Compound & Symmetry & Case & experiment & Method & Result \\
\hline
Rb₃FeO₄ & Imm2, orthorhombic & - & - & r2SCAN+U & largest site-resolved magnetic moment 2.34 μ_B; net magnetization 0.21 T; E(lowest non-FM order) − E(FM) 1.3 meV per magnetic atom \\
tetragonal strontium titanium oxide(100) surface & - & film thickness 8.3 Å & bulk SrTiO3 (perovskite, I4/mcm): band gap 3.26 eV (single crystal, 3 K, optical absorption) & HSE03 & computed E_g^dir 3.644 eV \\
Cd₂Pt₃O₈ & C2/m, monoclinic & temperature: 300 & - & Boltzmann equation in PET-MAD, on a structure that the potential relaxed and DFT didn't & average lattice thermal conductivity at 300 K from the Boltzmann transport equation with a machine-learned potential 11.47 W m⁻¹ K⁻¹; lattice thermal conductivity along the most conductive direction at 300 K from the Boltzmann transport equation with a machine-learned potential 14.70 W m⁻¹ K⁻¹; LTC in the most thermally resistive direction at 300 K from the phonon Boltzmann equation with MLIP force constants 5.84 W m⁻¹ K⁻¹; ratio of maximum to minimum directional lattice thermal conductivity at 300 K from the Boltzmann transport equation with a machine learning interatomic potential 2.52; average isotopically pure lattice thermal conductivity at 300 K (BTE, machine-learning potential) 11.60 W m⁻¹ K⁻¹; average phonon linewidth-to-frequency ratio at 300 K from the Boltzmann transport equation with a machine-learned interatomic potential 1.0 % \\
CaMgTi₂O₆ & R3, rhombohedral & wavelength: 1064 & - & crystal optics for second-harmonic generation (r2SCAN's bands, shifted to HSE06's gap) & birefringent walk-off at the best phase-matching orientation for a 1064 nm pump 2.8 °; 1064 nm birefringence 0.097; shortest wavelength generated by phase-matched frequency doubling 410 nm \\
CaB₂Se₄ & Cccm, orthorhombic & - & - & DD-RSH-CAM with spin-orbit coupling & computed band gap 2.59 eV \\
rock salt scandium(III) nitride & Fm-3m, cubic & - & band gap 0.9 eV & r2SCAN meta-GGA & computed band gap 0.28 eV \\
Mg₃ZrHg₅ & R3m, rhombohedral & - & - & r2SCAN+rVV10 & cell volume per atom 21.6 Å³/atom \\
ZrNbTlC & P-6m2 & - & - & r2SCAN meta-GGA & ρ 9.70 g/cm³; decomposition energy (negative if stable) 40 meV/atom; atomization energy per atom 6.01 eV atom⁻¹; density of states at the Fermi level 0.33 per eV per atom \\
KGaGe & P6₃/mmc, hexagonal & - & - & GGA-PBE & total magnetic moment per atom 0.00 μB/atom \\
Ta₃NTe₃ & P6₃/m, hexagonal & - & - & r2SCAN meta-GGA & total magnetic moment per atom 0.00 μB/atom \\
Si₂BrF₇ & P1, triclinic & - & - & rev-vdW-DF2 & cell volume per atom 18.8 Å³/atom \\
TaNb₃Fe₂B₄ & Amm2, orthorhombic & - & - & r2SCAN meta-GGA & ρ 8.96 g/cm³; decomposition energy (negative if stable) 14 meV/atom; atomization energy per atom 6.81 eV atom⁻¹; density of states at the Fermi level 0.32 per eV per atom \\
titanium monosulphide (TiS) & P6₃/mmc, hexagonal & - & - & r2SCAN+rVV10, from the optical spectrum & Drude plasma energy ħω_p 3.38 eV \\
CaPbF6 & Fm-3m & - & - & GLLB-SC & computed E_g^dir 7.196 eV \\
HfPd5 & Cmmm & - & - & r2SCAN meta-GGA & formation energy -0.64 eV atom⁻¹ \\
LiPd2H & I4/mmm & - & - & r2SCAN meta-GGA & 300 K resistivity of 8-nm-wide square nanowires calculated with the r²SCAN functional 10.5 uOhm cm \\
BaMg₂Ag₄Si₂ & P4/mmm, tetragonal & - & - & r2SCAN meta-GGA & ρ 6.20 g/cm³; decomposition energy (negative if stable) 31 meV/atom; atomization energy per atom 3.16 eV atom⁻¹; density of states at the Fermi level 0.28 per eV per atom \\
HfTaN₂ & R-3m, rhombohedral & - & - & r2SCAN meta-GGA & total magnetic moment per atom 0.00 μB/atom \\
shandite-type Ni₃Sn₂S₂ & R-3m, rhombohedral & ε_[0001] = +1.2%, uniaxial & - & MACE-MPA-0 (machine-learned potential) & E_strain 0.754 meV/atom; uniaxial normal stress (compression negative) 1.208 GPa \\
rutile-type iridium(IV) oxide & - & uniaxial [001] strain of +2%, laterally clamped & - & SCAN & average DOS within approximately ±0.2 eV of the Fermi level 0.482 states/eV per atom; E_strain 8.514 meV/atom; uniaxial normal stress (compression negative) 13.26 GPa \\
Ag & Fm-3m & - & volume 17.05 Å³/atom (293 K, diffraction) & GGA-PBEsol & cell volume per atom 16.6 Å³/atom \\
Nb2O5 & P21/m & sheet, 2 layers & - & MACE-MPA-0+D3(BJ) (machine-learned potential) & cleaving energy 0.49 J/m² \\
epsilon-iron(III) oxide-hydroxide & Pmn2₁, orthorhombic & - & FeO(OH) (goethite, Pnma): density 4.37 g/cm³ (from specific gravity) & r2SCAN+U & ρ 4.43 g/cm³ \\
Cs3BaSbTe & P-6m2 & - & - & r2SCAN+rVV10 & cell volume per atom 44.0 Å³/atom \\